crystal & symmetry & system & functional & remark & result & experiment \\
\hline
tetragonal LaMg$_{9}$Pd$_{2}$ & I4$_{1}$/amd & - & DFT (r2SCAN) & - & ρ × λ (worst axis) 24.6 ×10⁻¹⁶ Ω m² & - \\
tetragonal MgTa$_{2}$Co$_{2}$ & P4/mbm & - & DFT (r2SCAN) & - & electron occupation of the 5d subshell per tantalum atom 4.3; band center ε_5d − E$_{F}$ of occupied Ta states -2.62 eV; electron occupation of the 3d subshell per cobalt atom 7.8; band center ε_3d − E$_{F}$ of occupied Co states -2.30 eV & - \\
WSe2 & P-6m2 & - & r²SCAN+rVV10 shifted to the HSE06 gap & - & real part of the refractive index at 589 nm with the electric field perpendicular to c 4.60; n$_{c}$(589 nm) 2.93 & WSe2 (P63/mmc): refractive index = 3.99 (at 1550 nm, in the basal plane, spectroscopic ellipsometry), refractive index = 4.5 \\
orthorhombic AgInS$_{2}$ & - & temperature: 600, bands: hse06, doping: 19 & Boltzmann transport with scattering in proportion to the density of states (r²SCAN's bands fitted to HSE06's, with spin-orbit coupling) & - & thermopower at n = 10¹⁹ cm⁻³ and T = 600 K with a scattering rate proportional to the density of states -124 μV K⁻¹; thermoelectric power for 10¹⁹ holes/cm³ at 600 K in the DOS scattering model 364 μV K⁻¹ & - \\
orthorhombic V$_{14}$CrIr & Cmmm & - & DFT (r2SCAN) & - & net magnetic moment μ 0.04 μ_B/atom & - \\
Mg3RhPt2In3 & P-62m & - & DFT (r2SCAN) & metallic, and in good metals electrons carry most of the heat & B/G ratio 3.66; longitudinal acoustic velocity 3.50 km/s; transverse sound velocity 1.57 km/s; average sound velocity 1.77 km/s; T$_{Debye}$ 199 K; minimum lattice contribution to the thermal conductivity 0.53 W/m-K & - \\
monoclinic Rb$_{3}$Tl$_{2}$I$_{5}$ & C2/m & I self-interstitial (I$_\text{i}$), under the most favorable growth conditions for the defect & r²SCAN+rVV10 with HSE06 band edges & - & formation energy E$_{f}$ of the defect with charge +1 for a Fermi level at the top of the valence band 1.15 eV; formation energy E$_{f}$ of the defect with charge 0 for a Fermi level at the top of the valence band 1.88 eV; formation energy E$_{f}$ of the defect with charge -1 for a Fermi level at the top of the valence band 3.78 eV & - \\
Sr5Ti2N6 & C2/c & C on N's site, site 8f at 0.21 0.1 0.43, in the growth that favours it most & r²SCAN with HSE06 band edges & - & formation energy E$_{f}$ of the defect with charge +1 for a Fermi level at the top of the valence band 2.24 eV; formation energy E$_{f}$ of the defect with charge 0 for a Fermi level at the top of the valence band 2.55 eV; formation energy E$_{f}$ of the defect with charge -1 for a Fermi level at the top of the valence band 3.81 eV & - \\
RuRh4Ga5 & P4/mmm & on the lattice of RuRh4Al5 & DFT-PBEsol & - & lowest Γ-point phonon frequency excluding acoustic modes (imaginary reported as negative) 58.92 cm^-1 & - \\
hexagonal Zn$_{2}$Mo$_{3}$O$_{8}$ & P6$_{3}$mc & based on the r²SCAN + U crystal structure & G0W0@HSE06 & - & calculated energy band gap 3.31 eV & band gap = 1.75 eV (polar hexagonal A2Mo3O8 (kamiokite type), single crystal, optical transmittance) \\
CsAuI6 & P-1 & - & r²SCAN+rVV10 & - & EFG V$_{zz}$ (Cs) -5.05 ×10²¹ V/m²; η$_{Q}$(Cs) 0.48; absolute value of the nuclear quadrupole coupling constant of cesium 0.418 MHz; Cs NQR frequency ν$_{NQR}$ (highest line) 0.087 MHz & - \\
Au2CuAl4 & C2/m & at 1 GPa & WC & - & near-Fermi-level density of states (DOS, window half-width ≈ 0.2 eV) 0.286 states/eV per atom & - \\